Calculated properties

[SevenNet-l3i5 (machine-learned potential)] BiMoN3 (Cmcm, #63), fixed YMoN3 cell (remark: without LO-TO splitting): highest zone-center phonon = 756 cm-1
[r2SCAN meta-GGA] Ba2Ag(BO3)2 (C2/m), at 300 K: cubic forces at classical thermal displacements percent of harmonic = 16, four phonon percent of heat carrying phonons scattering = 11, tunnelling percent of conductivity = 6
[r2SCAN+U] Na2Li3CoO4 (Pnnm): volume = 10.4 Å³/atom
[r2SCAN meta-GGA] Ta3S4 (C2/m): electrons per atom (filled shells, Ta 5d) = 4.0, band centre from the Fermi level (filled shells, Ta 5d) = -3.40 eV, electrons per atom (filled shells, S 3p) = 4.5, band centre from the Fermi level (filled shells, S 3p) = -5.05 eV
[r2SCAN meta-GGA] monoclinic HfO2 (P2_1/c, #14): lowest optical phonon at the zone centre (negative if imaginary) = 113.0 cm⁻¹, mean electronic relative permittivity = 4.541, long-wavelength refractive index (mean over directions) = 2.131 [experimental value: HfO2 (monoclinic, P21/c): refractive index = 2.03 (film, at 550 nm, spectroscopic ellipsometry); HfO2 (phase not stated): electronic permittivity = 4 (refractive index squared)]
[r2SCAN meta-GGA] ScHf2Cu4Ge4 (Immm, #71): unscreened plasma energy of free electrons = 3.50 eV, least unscreened plasma energy over polarisations = 2.74 eV, lowest plasmon = 17.15 eV, sunlight absorbed by an opaque piece = 49 %, daylight through a 10 nm film = 21 %, width of hyperbolic range = 0.00 eV
[r2SCAN+rVV10] CsSnSe3 (010) (P-1, #2), terminated by Cs over Se: surface energy = 0.17 J/m2
[r2SCAN meta-GGA] Pb6Sb2O13 (Imm2, #44): electrons per atom (filled shells, Sb 5p) = 1.1, band centre from the valence band top (filled shells, Sb 5p) = -4.53 eV, electrons per atom (filled shells, O 2p) = 5.0, band centre from the valence band top (filled shells, O 2p) = -2.31 eV
[r2SCAN meta-GGA] Ni3AsS (Pmc2_1, #26): interband ε2 (0.5 eV) = 61, interband ε2 (0.75 eV) = 49, interband ε2 (1 eV) = 38, interband ε2 (1.25 eV) = 25, interband ε2 (1.5 eV) = 25, interband ε2 (2 eV) = 19
[r2SCAN + spin-orbit coupling] RbSb2(PO4)(SO4)2 (P-1, #2), n-type carriers: Seebeck coefficient at 300 K (doping 1e+18 per cm³) = -602 μV/K, Seebeck coefficient at 300 K (doping 1e+19 per cm³) = -404 μV/K, Seebeck coefficient at 300 K (doping 1e+20 per cm³) = -209 μV/K, Seebeck coefficient at 300 K (doping 1e+21 per cm³) = -57 μV/K
[r2SCAN meta-GGA] Ba2InNbO6 (P4/mmm, #123): bulk over shear modulus = 1.72, longitudinal sound speed = 6.32 km/s, transverse sound speed = 3.62 km/s, mean sound speed = 4.02 km/s, Debye temperature = 491 K, minimum lattice thermal conductivity = 1.3 W/(m K)
[PBEsol+DMFT] MnPt4Zn3 (Pmmm, #47): largest lasting moment of a d shell in the paramagnet = 3.951 μB, largest instantaneous moment of a d shell = 4.046 μB
[r2SCAN+rVV10] PdN2F2 (C2/m, #12): electron mass (along b) = 5.9 m_e, electron mass (along a) = 15 m_e
[HSE06 hybrid DFT] Rb3FeO3 (C2/m, #12), substitutional magnesium impurity at the iron site, sublattice concentration 1/6: computed widest gap near the Fermi level = 1.695 eV, computed gap between filled and empty levels = 1.695 eV, net spin moment of the cell = 4 μB, largest spin moment on one atom = 3.852 μB
[r2SCAN meta-GGA] Hf3Mn2Co7 (R-3m, #166): resistivity times mean free path along worst axis = 18.4 ×10⁻¹⁶ Ω m², spin polarisation of current = 37 %
[r2SCAN+rVV10 with HSE06 band edges] Cs3Tb2DyS6 (C2/m, #12), terbium antisite on the dysprosium site, in the growth regime where the defect forms most readily: formation energy with Fermi level at valence band top (charge +2) = 0.30 eV, formation energy with Fermi level at valence band top (charge +1) = -0.04 eV, formation energy with Fermi level at valence band top (charge 0) = -0.01 eV
[HSE06 hybrid DFT] TbErW2N6 (C2/c, #15) (remark: 4f levels left out): computed band gap = 3.37 eV
[DFT (PBEsol)] Hf4Sb2AsP (P-3m1, #164) (remark: without LO-TO splitting): highest zone-center phonon = 379 cm-1
[r2SCAN meta-GGA] Heusler Ru2TaGa (Fm-3m): nearest neighbours (Ru–Ga) = 2.66 Å, nearest neighbours (Ru–Ta) = 2.66 Å
[r2SCAN meta-GGA] LaScO2S (P4mm, #99) (remark: signs depend on the cell's orientation): ions' part of the Pockels coefficient (r33) = -2.16 pm/V, ions' part of the Pockels coefficient (r51) = 3.09 pm/V, ions' part of the Pockels coefficient (r13) = 2.43 pm/V
[r2SCAN meta-GGA] MnCo4 (R-3m, #166): density = 8.46 g/cm³, energy above competing phases = 20 meV/atom, cohesive energy = 4.51 eV/atom, states at Fermi level = 0.73 per eV per atom
[HSE06 hybrid DFT] cation-ordered rock-salt Li3NbO4, substitutional erbium impurity at the lithium site: emission width at 300 K (hole capture at charge +1) = 0.74 eV
[r2SCAN+rVV10] TlAgNpSe3 (Cmcm, #63): energy above hull = 0.0 meV/atom, cohesive energy = 4.10 eV/atom, density = 8.20 g/cm³, formation energy with spin-orbit coupling = -0.976 eV/atom
[r2SCAN meta-GGA] Ta2PtCu (Pmm2): wavelength (dip in reflectance) = 500 nm, reflectance (dip in reflectance) = 49 %
[r2SCAN meta-GGA] ScCdPt4 (F-43m, #216): lowest optical phonon at the zone centre (negative if imaginary) = -40.55 cm⁻¹
[r2SCAN+rVV10 with HSE06 band edges] MgZnSe2 (Cm), Al on Zn's site, site 2a at 0.75 0 0.25, in the growth that favours it most: formation energy with Fermi level in mid gap = -0.37 eV
[r2SCAN meta-GGA] TiTaGaC (P-6m2, #187): bulk modulus = 183 GPa
[r2SCAN shifted to the HSE06 gap + spin-orbit coupling] Na3Ba3Bi2As (P-62m): computed onset above band gap = 0.33 eV, onset of direct absorption at 10 per μm = 1.63 eV, direct absorption at 589 nm = 20 per μm, efficiency of an ideal solar cell 0.5 μm thick by direct absorption = 17.0 %
[r2SCAN meta-GGA] Sc6As2TeS3 (C2/m, #12): electrons per atom (filled shells, Te 5s) = 1.7, band centre from the Fermi level (filled shells, Te 5s) = -12.77 eV, electrons per atom (filled shells, Te 5p) = 4.6, band centre from the Fermi level (filled shells, Te 5p) = -4.28 eV, electrons per atom (filled shells, S 3p) = 4.8, band centre from the Fermi level (filled shells, S 3p) = -5.52 eV
[r2SCAN meta-GGA] Sc12NbC7 (R-3, #148): shear modulus = 78.9 GPa, Young's modulus = 190 GPa, Poisson ratio = 0.20, density = 3.60 g/cm³, hydrostatic bulk modulus = 106 GPa, universal anisotropy index = 0.03
[a dielectric-dependent hybrid + spin-orbit coupling] interface of NaTaxNb1−xO3 (x = 0.25) with SrTixGe1−xO3 (x = 0.75) grown on NaTa0.25Nb0.75O3(001) (remark: this method failed a lab check: barrier for electrons): electron barrier from the first layer into the second = 0.347 eV
[r2SCAN+rVV10 with HSE06 band edges] TiRu(110) [Pm-3m] on an AlN(11-20) [P6_3mc] substrate (remark: this method failed a lab check: a barrier's change between two metals on one substrate): electron barrier = 2.62 eV, hole barrier = 3.03 eV